Compound  Symmetry  Case  measured  Method  Remark  Result
monoclinic Be2 Hg1 Se3 Te1 Zn1  Cm  +0.8% (001) biaxial strain  -  PBEsol  -  V/N 22.6 Å3/atom
tetragonal In4 Mg1 Sc3  I4/mmm  -  -  r2SCAN  -  nearest-neighbour bond length d(Sc–In) 3.09 Å; nearest-neighbour bond length d(Mg–In) 3.13 Å
orthorhombic In1 Mg2 N4 P1 (110) surface  Pmn2_1  In-terminated, with N beneath, from the bulk band edges  -  r2SCAN  -  E_vac − E_VBM 4.41 eV
monoclinic Br6 Hg1 Pd1  C2/m  -  -  r²SCAN+rVV10 shifted to the HSE06 gap  -  calculated optical absorption onset relative to Eg 0.35 eV; energy at which direct absorption first reaches 10 per micrometre 1.70 eV; direct-transition absorption coefficient α(589 nm) 48 per μm; ideal solar conversion efficiency of a 0.5 micron thick PV cell without phonon-assisted absorption 23.2 %
tetragonal Al1 Cu3 Ni4 (100) surface  I4/mmm  d_slab = 7.2 Å  -  HSE12s  -  calculated Eg 0.00 eV
52.5HfO2·38.3SiO2·9.3Al2O3 glass  -  -  -  r²SCAN+rVV10  a learned potential made the glass  specific heat capacity in the harmonic approximation at 500 K 0.470 J/(g K); specific heat capacity in the harmonic approximation at 600 K 0.492 J/(g K)
Ac3AuO6  P2/m  -  -  r2SCAN  -  bulk/shear modulus ratio 2.35; speed of longitudinal sound waves 4.34 km s⁻¹; S-wave velocity VS 2.26 km s⁻¹; mean acoustic wave velocity 2.53 km s⁻¹; ΘD 293 K; κL,min 0.75 W/m-K
monoclinic Au2 Ir1 La4 Pt1  P2/m  -  -  r2SCAN  -  elastic constant C46 11.0 GPa
monoclinic Al2 C1 Ce2 Ru2  C2/m  -0.5% axial strain in the [100] direction  -  PBEsol  -  V/N 18.2 Å3/atom
monoclinic Ca1 N1 Sr1  P2_1/m  -  -  r²SCAN+rVV10  -  ωp 2.66 eV; root mean square (RMS) electron velocity on the Fermi surface 5.08 ×10⁵ m/s; ρλ 35.3 ×10⁻¹⁶ Ω m²; minimum plasma energy ħω_p 0.92 eV; max. plasma freq. 3.22 eV; product of resistivity and electron mean free path along the most favourable axis 23.8 ×10⁻¹⁶ Ω m²
monoclinic H1 Na2 O5 P1 Zn1  P2_1/c  -  -  r2SCAN  -  Zn 3d orbital occupancy per atom 9.9; normalized first moment of the occupied Zn 3d projected density of states about the VBM -3.91 eV; H 1s orbital occupancy per atom 0.3; normalized first moment of the occupied H 1s projected density of states about the VBM -5.89 eV; P 3p orbital occupancy per atom 1.1; normalized first moment of the occupied P 3p projected density of states about the VBM -4.51 eV
orthorhombic In1 N3 Sc2 (100) surface  Pmmn  d_slab = 9.6 Å  -  PBEsol  -  E_vac − E_VBM 4.02 eV
tetragonal Si3 W7  P4/nmm  -  -  r2SCAN  -  volumetric mass density 15.42 g cm⁻³; energy relative to the most stable decomposition products 2 meV per atom; atomisation energy per atom 7.12 eV per atom; density of states at the Fermi level 0.27 per eV per atom
monoclinic Cu4 Fe1 Ge2 S7 (100) surface  C2  CuS-terminated, with CuS and GeS beneath  -  r2SCAN  -  γ_surf 0.61 J/m²
orthorhombic Al4 Ba1 O7  Pnma  -  -  r2SCAN  -  highest LO frequency of the IR-active modes 985 1/cm
C5H3ClN2O2  P1  at 4 GPa  C5H3ClN2O2 (P1) at ambient pressure: volume = 11.50 Å³/atom (100 K, diffraction)  rVV10  -  V/N 9.6 Å3/atom
rhombohedral Br2 I1 Rb1  R-3m  -  -  r2SCAN  -  calculated Eg (direct) 2.458 eV
hexagonal Cs3 F9 Rh2  P6_3/mmc  T/K = 300  -  r2SCAN  -  ω at 50% κph accumulation 23 1/cm; ω at 90% κph accumulation 76 1/cm
Ni(NO3)2·6H2O  P-1  -  -  r²SCAN+U+rVV10 shifted to the HSE06 gap  -  n(589 nm) nearly ⊥ ab 1.46; refractive index n at 7° from [100] (λ = 589 nm) 1.64; 589 nm refractive index along an indicatrix axis inclined at 6° to b 1.67
Rb2SrCl4  Pbam  -  -  r²SCAN+rVV10  -  average Bader volume of Rb 27.5 Å^3; average Bader volume of Sr 19.1 Å^3; average Bader volume of Cl 36.9 Å^3
monoclinic As1 Bi3 Te3  P2_1/m  -  -  r²SCAN+rVV10  -  bulk/shear modulus ratio 1.57; speed of longitudinal sound waves 2.63 km s⁻¹; S-wave velocity VS 1.54 km s⁻¹; mean acoustic wave velocity 1.71 km s⁻¹; ΘD 158 K; κL,min 0.31 W/m-K
tetragonal Ag2 Pd5 Y1  I4/mmm  -  -  r2SCAN  -  average Bader volume of Y 13.1 Å^3; average Bader volume of Pd 17.6 Å^3; average Bader volume of Ag 15.9 Å^3
orthorhombic Cr1 O3  Ama2  interstitial Li (Li_{i}), in equilibrium with the host's decomposition products  -  r²SCAN+rVV10 with HSE06 band edges  further charges may be stable  defect formation energy at mid-gap 0.39 eV
PKU-5 (Al4B6O15)  -  (11-20) surface, ending in B over O, from the bulk band edges  -  HSE06  -  E_vac − E_VBM 9.80 eV
orthorhombic Ca1 Ga3 In1  Pmn2_1  -  -  r2SCAN  -  elastic constant C11 104 GPa; elastic constant C12 25.5 GPa; elastic constant C13 27.6 GPa; elastic constant C22 84.9 GPa; elastic constant C23 51.4 GPa; elastic constant C33 88.4 GPa
trigonal In1 Si1 Te3  P-31m  -  -  HSE06+D3  -  V/N 31.4 Å3/atom
C10H6Cl4GaNSe2  P-1  -  -  r²SCAN+rVV10  -  nearest-neighbour bond length d(H–C) 1.08 Å; nearest-neighbour bond length d(N–C) 1.33 Å; shortest C–C bond length 1.35 Å; nearest-neighbour bond length d(N–Se) 1.76 Å; nearest-neighbour bond length d(C–Se) 1.85 Å; nearest-neighbour bond length d(Ga–Cl) 2.16 Å
triclinic B6 Ba3 Ge2 O16  P-1  -  -  r2SCAN  -  barium phonon band centre 100 1/cm; germanium phonon band centre 309 1/cm; boron phonon band centre 848 1/cm; oxygen phonon band centre 524 1/cm
rock salt CaO  -  +1.5% axial strain in the [110] direction  unstrained CaO (Fm-3m): highest zone-centre phonon = 295 cm⁻¹ (infrared dielectric response)  PET-OMat-S+D3(BJ) (machine-learned potential)  without LO-TO splitting  maximum zone-center phonon frequency (no LO-TO splitting) 285 1/cm
rhombohedral Ac1 Cs1 I6 Tl2  R3  -  -  r²SCAN+rVV10  -  formation energy -1.32 eV per atom
rhombohedral Fe8 Sc3 Ta1  R3m  -  -  r2SCAN  -  DOS at EF with SOC 0.34 per eV per atom; SOC-corrected cohesive energy 4.86 eV per atom
La2Zr2O7 pyrochlore  -  N-for-O substitution (NO), 48f site at (0.42, 0.12, 0.12)  -  r²SCAN with HSE06 band edges  -  unpaired electron count at charge +3 0.00; unpaired electron count at charge +2 1; unpaired electron count at charge +1 0.00; unpaired electron count at charge -1 0.00